Experimental results

Q: What unit cell volume has been measured for TiSb (B8_1, P63/mmc, 4 atoms per cell)?
A: 91.86 Å³, or 22.96 Å³ per atom.

Task: give the experimental result for Ag2CO3 (P21/m, Z = 2, diffraction).
Answer: unit cell volume 150.8 Å³, or 12.57 Å³ per atom

Q: What unit cell volume has been measured for Mg3Ce (DO_3, Fm-3m, 16 atoms per cell)?
A: 400.3 Å³, or 25.02 Å³ per atom.

Q: What unit cell volume has been measured for HgPd (P4/mmm, Z = 1, diffraction)?
A: 33.9 Å³, or 16.95 Å³ per atom.

Task: give the experimental result for YbMnO3 (hexagonal, P63cm, 30 atoms per cell, 300 K, neutron powder diffraction).
Answer: unit cell volume 361.4 Å³, or 12.05 Å³ per atom

Task: give the experimental result for TaS3 (P21/m, Z = 6, diffraction).
Answer: unit cell volume 445.5 Å³, or 18.56 Å³ per atom

Task: give the experimental result for Sr2RuO4 (I4/mmm, 14 atoms per cell, 295 K, synchrotron powder XRD).
Answer: unit cell volume 191.1 Å³, or 13.65 Å³ per atom

Task: give the experimental result for SrAl12O19 (β-alumina, P63/mmc, 64 atoms per cell).
Answer: unit cell volume 586.9 Å³, or 9.17 Å³ per atom

Task: give the experimental result for La2H4Se (R-3m, hexagonal axes, 21 atoms per cell, powder, 310 K, in situ neutron diffraction).
Answer: unit cell volume 321.8 Å³, or 15.33 Å³ per atom

Task: give the experimental result for PrSn3 (Cu3Au (L1_2) type, Pm-3m, Z = 1, X-ray diffraction).
Answer: unit cell volume 104.7 Å³, or 26.17 Å³ per atom

Q: What unit cell volume has been measured for C7H9NO4S (P-1, Z = 2, 295 K, diffraction)?
A: 402.3 Å³, or 9.14 Å³ per atom.

Q: What unit cell volume has been measured for W (β-W (A15), Pm-3n, 8 atoms per cell, 298 K, average of several determinations, X-ray diffraction)?
A: 128.6 Å³, or 16.08 Å³ per atom.

Task: give the experimental result for C3H4ON6 (P21/c, 56 atoms per cell, 200 K, diffraction).
Answer: unit cell volume 565.1 Å³, or 10.09 Å³ per atom

Task: give the experimental result for Zn4(BO2)6Se (sodalite type, I-43m, 46 atoms per cell).
Answer: unit cell volume 453 Å³, or 9.85 Å³ per atom

Task: give the experimental result for InSeI (I41/a, 96 atoms per cell, diffraction).
Answer: unit cell volume 3499 Å³, or 36.45 Å³ per atom

Q: What unit cell volume has been measured for MgAg (B2, Pm-3m, 2 atoms per cell)?
A: 36.59 Å³, or 18.30 Å³ per atom.